{"formula": "CsO4Cl", "sg": "I4/mmm, no. 139", "xc": "r2SCAN meta-GGA", "volume [Å³ per atom]": 25.5, "observed": "CsO4Cl (F-43m): volume = 21.01 Å³/atom (diffraction)"}